{"formula": "La₃Pt₇B₂", "sg": "R-3m, #166", "xc": "r2SCAN meta-GGA", "remark": "metallic, and in good metals electrons carry most of the heat", "Pugh's ductility index (B/G)": 2.62, "longitudinal wave velocity [km/s]": 4.19, "transverse elastic wave velocity vt [km/s]": 2.11, "vm [km/s]": 2.37, "Debye characteristic temperature [K]": 272, "amorphous limit of the lattice thermal conductivity [W m-1 K-1]": 0.70}
{"formula": "La₃PdIn₅", "sg": "P-62m, #189", "xc": "r2SCAN meta-GGA", "remark": "metallic, and in good metals electrons carry most of the heat", "Pugh's ductility index (B/G)": 1.70, "longitudinal wave velocity [km/s]": 3.84, "transverse elastic wave velocity vt [km/s]": 2.20, "vm [km/s]": 2.45, "Debye characteristic temperature [K]": 243, "amorphous limit of the lattice thermal conductivity [W m-1 K-1]": 0.51}
{"formula": "Re₃Fe₂", "sg": "P4₁32, #213", "xc": "r2SCAN meta-GGA", "remark": "metallic, and in good metals electrons carry most of the heat", "Pugh's ductility index (B/G)": 4.27, "longitudinal wave velocity [km/s]": 4.74, "transverse elastic wave velocity vt [km/s]": 2.00, "vm [km/s]": 2.26, "Debye characteristic temperature [K]": 285, "amorphous limit of the lattice thermal conductivity [W m-1 K-1]": 0.87}
{"formula": "Cu₂HgSiSe₃S", "sg": "Cm, #8", "xc": "r2SCAN meta-GGA", "Pugh's ductility index (B/G)": 2.60, "longitudinal wave velocity [km/s]": 4.18, "transverse elastic wave velocity vt [km/s]": 2.10, "vm [km/s]": 2.36, "Debye characteristic temperature [K]": 252, "amorphous limit of the lattice thermal conductivity [W m-1 K-1]": 0.60}
{"formula": "Ca₃Al₂Si₃O₁₂", "sg": "Ia-3d, #230", "xc": "r2SCAN meta-GGA", "Pugh's ductility index (B/G)": 1.57, "longitudinal wave velocity [km/s]": 9.36, "transverse elastic wave velocity vt [km/s]": 5.49, "vm [km/s]": 6.09, "Debye characteristic temperature [K]": 831, "amorphous limit of the lattice thermal conductivity [W m-1 K-1]": 2.4, "expt.": "longitudinal speed of sound = 9.29 km/s (grossular garnet, 300 K, isotropic average from elastic moduli), transverse speed of sound = 5.498 km/s (295 K, Voigt-Reuss-Hill average of measured elastic constants), mean speed of sound = 5.981 km/s (measured elastic constants), Debye temperature = 819 K (298 K, from elastic constants)"}
{"formula": "Li₂Ti₆O₁₃", "sg": "C2/m, #12", "xc": "r2SCAN meta-GGA", "Pugh's ductility index (B/G)": 3.42, "longitudinal wave velocity [km/s]": 7.77, "transverse elastic wave velocity vt [km/s]": 3.57, "vm [km/s]": 4.02, "Debye characteristic temperature [K]": 517, "amorphous limit of the lattice thermal conductivity [W m-1 K-1]": 1.5}
{"formula": "Sr₁₁Ru₁₀O₃₃", "sg": "P-1, #2", "xc": "r2SCAN meta-GGA", "Pugh's ductility index (B/G)": 1.98, "longitudinal wave velocity [km/s]": 6.59, "transverse elastic wave velocity vt [km/s]": 3.62, "vm [km/s]": 4.04, "Debye characteristic temperature [K]": 519, "amorphous limit of the lattice thermal conductivity [W m-1 K-1]": 1.4}
{"formula": "Zr₄ZnAlN₂", "sg": "P-6m2, #187", "xc": "r2SCAN meta-GGA", "remark": "metallic, and in good metals electrons carry most of the heat", "Pugh's ductility index (B/G)": 1.55, "longitudinal wave velocity [km/s]": 6.60, "transverse elastic wave velocity vt [km/s]": 3.89, "vm [km/s]": 4.31, "Debye characteristic temperature [K]": 506, "amorphous limit of the lattice thermal conductivity [W m-1 K-1]": 1.2}
{"formula": "Ba₃Ir₂NbO₉", "sg": "P6₃/mmc, #194", "xc": "r2SCAN meta-GGA", "Pugh's ductility index (B/G)": 2.31, "longitudinal wave velocity [km/s]": 5.41, "transverse elastic wave velocity vt [km/s]": 2.84, "vm [km/s]": 3.17, "Debye characteristic temperature [K]": 394, "amorphous limit of the lattice thermal conductivity [W m-1 K-1]": 1.1}
{"formula": "Sc₃ZrSi₈", "sg": "Pmm2, #25", "xc": "r2SCAN meta-GGA", "remark": "metallic, and in good metals electrons carry most of the heat", "Pugh's ductility index (B/G)": 1.24, "longitudinal wave velocity [km/s]": 7.50, "transverse elastic wave velocity vt [km/s]": 4.68, "vm [km/s]": 5.15, "Debye characteristic temperature [K]": 599, "amorphous limit of the lattice thermal conductivity [W m-1 K-1]": 1.4}
{"formula": "VRhSn", "sg": "F-43m", "xc": "r2SCAN meta-GGA", "Pugh's ductility index (B/G)": 3.18, "longitudinal wave velocity [km/s]": 5.26, "transverse elastic wave velocity vt [km/s]": 2.48, "vm [km/s]": 2.79, "Debye characteristic temperature [K]": 316, "amorphous limit of the lattice thermal conductivity [W m-1 K-1]": 0.82}
{"formula": "(N₂H₆)(C₂O₂N₈)", "sg": "P-1, #2", "xc": "r2SCAN+rVV10", "Pugh's ductility index (B/G)": 1.49, "longitudinal wave velocity [km/s]": 4.80, "transverse elastic wave velocity vt [km/s]": 2.85, "vm [km/s]": 3.16, "Debye characteristic temperature [K]": 461, "amorphous limit of the lattice thermal conductivity [W m-1 K-1]": 1.4}
{"formula": "S₄I₂O₁₅", "sg": "P1, #1", "xc": "r2SCAN+rVV10", "Pugh's ductility index (B/G)": 1.93, "longitudinal wave velocity [km/s]": 3.41, "transverse elastic wave velocity vt [km/s]": 1.89, "vm [km/s]": 2.10, "Debye characteristic temperature [K]": 259, "amorphous limit of the lattice thermal conductivity [W m-1 K-1]": 0.68}
{"formula": "RbYS₄", "sg": "P4/nbm, #125", "xc": "r2SCAN meta-GGA", "Pugh's ductility index (B/G)": 1.73, "longitudinal wave velocity [km/s]": 4.83, "transverse elastic wave velocity vt [km/s]": 2.76, "vm [km/s]": 3.07, "Debye characteristic temperature [K]": 315, "amorphous limit of the lattice thermal conductivity [W m-1 K-1]": 0.68}
{"formula": "Tb₅Au₂Bi", "sg": "I4/mcm, #140", "xc": "r2SCAN meta-GGA", "remark": "metallic, and in good metals electrons carry most of the heat", "Pugh's ductility index (B/G)": 2.57, "longitudinal wave velocity [km/s]": 3.07, "transverse elastic wave velocity vt [km/s]": 1.55, "vm [km/s]": 1.74, "Debye characteristic temperature [K]": 172, "amorphous limit of the lattice thermal conductivity [W m-1 K-1]": 0.38}
{"formula": "LaY₂Co₂", "sg": "C2/c, #15", "xc": "r2SCAN meta-GGA", "remark": "metallic, and in good metals electrons carry most of the heat", "Pugh's ductility index (B/G)": 2.52, "longitudinal wave velocity [km/s]": 3.21, "transverse elastic wave velocity vt [km/s]": 1.63, "vm [km/s]": 1.83, "Debye characteristic temperature [K]": 189, "amorphous limit of the lattice thermal conductivity [W m-1 K-1]": 0.44}
{"formula": "Mg₂In₃Sn₂", "sg": "P-1, #2", "xc": "r2SCAN meta-GGA", "remark": "metallic, and in good metals electrons carry most of the heat", "Pugh's ductility index (B/G)": 5.69, "longitudinal wave velocity [km/s]": 3.07, "transverse elastic wave velocity vt [km/s]": 1.16, "vm [km/s]": 1.31, "Debye characteristic temperature [K]": 134, "amorphous limit of the lattice thermal conductivity [W m-1 K-1]": 0.35}
{"formula": "BaLaCuS₃", "sg": "Pnma, #62", "xc": "r2SCAN meta-GGA", "Pugh's ductility index (B/G)": 1.88, "longitudinal wave velocity [km/s]": 4.70, "transverse elastic wave velocity vt [km/s]": 2.62, "vm [km/s]": 2.92, "Debye characteristic temperature [K]": 302, "amorphous limit of the lattice thermal conductivity [W m-1 K-1]": 0.67}
{"formula": "MgHgZn₂S₄", "sg": "I-42m, #121", "xc": "r2SCAN meta-GGA", "Pugh's ductility index (B/G)": 2.74, "longitudinal wave velocity [km/s]": 4.68, "transverse elastic wave velocity vt [km/s]": 2.32, "vm [km/s]": 2.60, "Debye characteristic temperature [K]": 277, "amorphous limit of the lattice thermal conductivity [W m-1 K-1]": 0.66}
{"formula": "Sr₃Ir₂O₇", "sg": "P2/c, #13", "xc": "r2SCAN meta-GGA", "Pugh's ductility index (B/G)": 2.87, "longitudinal wave velocity [km/s]": 5.31, "transverse elastic wave velocity vt [km/s]": 2.59, "vm [km/s]": 2.91, "Debye characteristic temperature [K]": 366, "amorphous limit of the lattice thermal conductivity [W m-1 K-1]": 1.0}
{"formula": "Ba3InAs3", "sg": "Pnma", "xc": "r2SCAN+rVV10", "Pugh's ductility index (B/G)": 1.73, "longitudinal wave velocity [km/s]": 3.38, "transverse elastic wave velocity vt [km/s]": 1.93, "vm [km/s]": 2.15, "Debye characteristic temperature [K]": 199, "amorphous limit of the lattice thermal conductivity [W m-1 K-1]": 0.39}
{"formula": "Y₃CoO₆", "sg": "Cmc2₁, #36", "xc": "r2SCAN+U", "Pugh's ductility index (B/G)": 2.41, "longitudinal wave velocity [km/s]": 6.47, "transverse elastic wave velocity vt [km/s]": 3.34, "vm [km/s]": 3.74, "Debye characteristic temperature [K]": 471, "amorphous limit of the lattice thermal conductivity [W m-1 K-1]": 1.3}
{"formula": "thoreaulite (SnTa₂O₆)", "xc": "r2SCAN meta-GGA", "Pugh's ductility index (B/G)": 1.75, "longitudinal wave velocity [km/s]": 5.18, "transverse elastic wave velocity vt [km/s]": 2.95, "vm [km/s]": 3.28, "Debye characteristic temperature [K]": 415, "amorphous limit of the lattice thermal conductivity [W m-1 K-1]": 1.1}
{"formula": "Sr6Pt2Ag", "sg": "P-31m", "xc": "r2SCAN meta-GGA", "remark": "metallic, and in good metals electrons carry most of the heat", "Pugh's ductility index (B/G)": 2.23, "longitudinal wave velocity [km/s]": 2.86, "transverse elastic wave velocity vt [km/s]": 1.52, "vm [km/s]": 1.69, "Debye characteristic temperature [K]": 148, "amorphous limit of the lattice thermal conductivity [W m-1 K-1]": 0.28}
{"formula": "orthorhombic-I ZrO₂", "xc": "r2SCAN meta-GGA", "Pugh's ductility index (B/G)": 2.01, "longitudinal wave velocity [km/s]": 7.87, "transverse elastic wave velocity vt [km/s]": 4.31, "vm [km/s]": 4.80, "Debye characteristic temperature [K]": 637, "amorphous limit of the lattice thermal conductivity [W m-1 K-1]": 1.8, "expt.": "ZrO2 (phase not stated): longitudinal speed of sound = 7020 m/s (ceramic, sample density 5.70 g/cm3), transverse speed of sound = 3660 m/s (ceramic, sample density 5.70 g/cm3)"}
{"formula": "NH₄AsO₂", "sg": "P2₁/c, #14", "xc": "r2SCAN+rVV10", "Pugh's ductility index (B/G)": 1.63, "longitudinal wave velocity [km/s]": 4.07, "transverse elastic wave velocity vt [km/s]": 2.37, "vm [km/s]": 2.63, "Debye characteristic temperature [K]": 373, "amorphous limit of the lattice thermal conductivity [W m-1 K-1]": 1.1}
{"formula": "Mg₂NiNb₂O₈", "sg": "C2/c, #15", "xc": "r2SCAN+U", "Pugh's ductility index (B/G)": 2.19, "longitudinal wave velocity [km/s]": 7.17, "transverse elastic wave velocity vt [km/s]": 3.82, "vm [km/s]": 4.27, "Debye characteristic temperature [K]": 573, "amorphous limit of the lattice thermal conductivity [W m-1 K-1]": 1.7}
{"formula": "BaIn2GaSn", "sg": "Imm2", "xc": "r2SCAN meta-GGA", "remark": "metallic, and in good metals electrons carry most of the heat", "Pugh's ductility index (B/G)": 2.84, "longitudinal wave velocity [km/s]": 3.14, "transverse elastic wave velocity vt [km/s]": 1.54, "vm [km/s]": 1.73, "Debye characteristic temperature [K]": 167, "amorphous limit of the lattice thermal conductivity [W m-1 K-1]": 0.36}
{"formula": "AgAl₅Te₈", "sg": "C2, #5", "xc": "r2SCAN+rVV10", "Pugh's ductility index (B/G)": 1.83, "longitudinal wave velocity [km/s]": 3.56, "transverse elastic wave velocity vt [km/s]": 2.00, "vm [km/s]": 2.23, "Debye characteristic temperature [K]": 211, "amorphous limit of the lattice thermal conductivity [W m-1 K-1]": 0.43}
{"formula": "HfTiNi₂Cu₂Ga₂", "sg": "P-4m2, #115", "xc": "r2SCAN meta-GGA", "remark": "metallic, and in good metals electrons carry most of the heat", "Pugh's ductility index (B/G)": 3.05, "longitudinal wave velocity [km/s]": 5.02, "transverse elastic wave velocity vt [km/s]": 2.40, "vm [km/s]": 2.70, "Debye characteristic temperature [K]": 338, "amorphous limit of the lattice thermal conductivity [W m-1 K-1]": 0.97}
{"formula": "Li₆CuB₄O₁₀", "sg": "P-1, #2", "xc": "r2SCAN meta-GGA", "Pugh's ductility index (B/G)": 1.92, "longitudinal wave velocity [km/s]": 6.67, "transverse elastic wave velocity vt [km/s]": 3.70, "vm [km/s]": 4.12, "Debye characteristic temperature [K]": 580, "amorphous limit of the lattice thermal conductivity [W m-1 K-1]": 1.7}
{"formula": "BaCo2Ga5", "sg": "Immm", "xc": "r2SCAN meta-GGA", "remark": "metallic, and in good metals electrons carry most of the heat", "Pugh's ductility index (B/G)": 1.42, "longitudinal wave velocity [km/s]": 4.15, "transverse elastic wave velocity vt [km/s]": 2.50, "vm [km/s]": 2.76, "Debye characteristic temperature [K]": 310, "amorphous limit of the lattice thermal conductivity [W m-1 K-1]": 0.72}